Q: What does GGA-PBEsol give for GaAlSSe2 (P1) (remark: doubtful)?
A: The electron effective mass is 0.43 m0.

Q: What does SevenNet-0 (machine-learned potential) give for a neutral Ta_Nb center (site 2 of 2) in MoNb2TaS8 (Cm) (24-atom host supercell, chemical potentials taken from the elemental phases) (remark: doubtful: it includes the strain energy of another functional's geometry)?
A: The defect formation enthalpy ΔH_f is -0.2 eV.

Q: What does r²SCAN give for Sn6GaBa2 (Fm-3m)?
A: The wavelength of the dip in reflectivity is 660 nm and the dip reflectance is 60 %.

Q: What does r²SCAN give for Ni2S (C2/c)?
A: The nickel 3d occupation number per atom is 8.9, the mean energy of the filled nickel 3d states measured from the Fermi level is -2.18 eV, the sulfur 3p occupation number per atom is 4.6 and the mean energy of the filled sulfur 3p states measured from the Fermi level is -6.45 eV.

Q: What does r²SCAN give for Au2Ag (Cmcm)?
A: The ⟨ε_2^inter⟩ (800–2500 nm) is 17.

Q: What does r²SCAN give for Zn4Ag3Pd (Pmna)?
A: The principal EFG component V_zz at the Pd site is -2.96 ×10²¹ V/m², the palladium electric field gradient (EFG) asymmetry parameter is 0.67, the absolute value of eQV_zz/h at the palladium nucleus is 47.2 MHz and the position of the highest-frequency peak in the palladium NQR spectrum is 13.2 MHz.

Q: What does r2SCAN+rVV10 give for HgTlIBr2 (P21/m)?
A: The principal EFG component V_zz at the Tl site is -2.48 ×10²¹ V/m², the principal EFG component V_zz at the I site is 59.6 ×10²¹ V/m², the iodine electric field gradient (EFG) asymmetry parameter is 0.24, the absolute value of eQV_zz/h at the iodine nucleus is 992 MHz and the position of the highest-frequency peak in the iodine NQR spectrum is 294 MHz.

Q: What does r2SCAN+Gutzwiller give for Co9Ta2Ti (P-3m1)?
A: The mass enhancement in the Gutzwiller approximation is 1.19 and the Gutzwiller rms local moment √⟨m_z²⟩ at the most magnetic site is 1.47 Bohr magnetons.

Task: estimate the MS-B86bl result for Cr3Si-type PtTi3 (+2% equibiaxial strain in (111), other strain components zero).
Answer: theoretical E_g 0.0 eV
Measurements on unstrained PtTi3 (Pm-3n) find a band gap of 0 eV (a metal, no gap).

Task: estimate the r2SCAN+rVV10 with HSE06 band edges result for Eu on Bi's site in BiSb7Te12 (C2/m) (remark: further charges may be stable).
Answer: no. of unpaired electrons for defect charge -1 7

Q: What does SevenNet-l3i5 (machine-learned potential) give for Zn3PdN (Pm-3m)?
A: The longitudinal sound velocity v_l (polycrystalline) is 5.080 km/s, the aggregate shear-wave velocity V_S is 2.139 km/s and the Debye temperature from elastic constants is 301.4 K.

Task: estimate the SOGGA result for the (10-10) surface plane of Al2Co3Mo3 (R32) (t_film = 6.0 Å).
Answer: vacuum work function 4.6 eV

Q: What does r²SCAN give for Ag5IF4 (C2/m)?
A: The principal EFG component V_zz at the I site is -24.9 ×10²¹ V/m², the iodine electric field gradient (EFG) asymmetry parameter is 0.42, the absolute value of eQV_zz/h at the iodine nucleus is 415 MHz and the position of the highest-frequency peak in the iodine NQR spectrum is 121 MHz.

Task: estimate the r²SCAN result for Cu6LuO8Br (Fm-3m).
Answer: wavelength of the dip in reflectivity 570 nm and dip reflectance 25 %

Q: What does r2SCAN+rVV10 with HSE06 band edges give for Pm-3m KMgF3(100) on Fm-3m SrSe(100)?
A: The VBO (KMgF3 relative to SrSe) is -4.82 eV and the CBO (KMgF3 relative to SrSe) is 2.03 eV.

Q: What does r²SCAN give for the (001) surface plane of AlHf3C (Cmcm)?
A: The surface formation energy is 2.1 J/m^2.